Ga6Tb (Ga6Pu type, P4/nbm, Z = 2) | lab-measured | unit cell volume 264.8 Å³, or 18.92 Å³ per atom
Mo3P (tetragonal alpha-V3S type, I-42m, 32 atoms per cell, 300 K, powder XRD) | lab-measured | unit cell volume 462.6 Å³, or 14.46 Å³ per atom
Ca2HN (Fd-3m, Z = 16, 295 K, X-ray powder diffraction) | lab-measured | unit cell volume 1042 Å³, or 16.28 Å³ per atom
CdC2O2N8H4 (P-1, Z = 4, 153 K, diffraction) | lab-measured | unit cell volume 703.3 Å³, or 10.34 Å³ per atom